Calculated properties

1. Ba3CaNb2O9 (space group P-3m1): r2SCAN (remark: without LO-TO splitting) highest phonon wavenumber at q = 0 (without LO–TO splitting) 818 cm⁻¹; vs experimental value: highest zone-centre phonon 820.5 cm⁻¹ (powder, 295 K, Raman)
2. Co3Ga2Ge (space group Cmmm), +3.6% shear strain between [100] and [001]: MACE-MPA-0 (machine-learned potential) (remark: without LO-TO splitting) highest phonon wavenumber at q = 0 (without LO–TO splitting) 252 cm⁻¹
3. Al3MoRu2 (space group P4/mmm): GAM (remark: without LO-TO splitting) highest phonon wavenumber at q = 0 (without LO–TO splitting) 373 cm⁻¹
4. Zr2Mg (space group I4/mmm): r2SCAN (remark: without LO-TO splitting) highest phonon wavenumber at q = 0 (without LO–TO splitting) 218 cm⁻¹
5. NbCoNiAl (space group F-43m), at 6 GPa: SevenNet-l3i5 (machine-learned potential) (remark: without LO-TO splitting) highest phonon wavenumber at q = 0 (without LO–TO splitting) 248 cm⁻¹
6. TiNbIn (space group I4mm): PBEsol (remark: without LO-TO splitting) highest phonon wavenumber at q = 0 (without LO–TO splitting) 223 cm⁻¹
7. Mg3Cu4Sn (space group I4/mmm): HSE06 (remark: without LO-TO splitting) highest phonon wavenumber at q = 0 (without LO–TO splitting) 280 cm⁻¹
8. BaMg2P2 (space group Fddd): r2SCAN (remark: without LO-TO splitting) highest phonon wavenumber at q = 0 (without LO–TO splitting) 378 cm⁻¹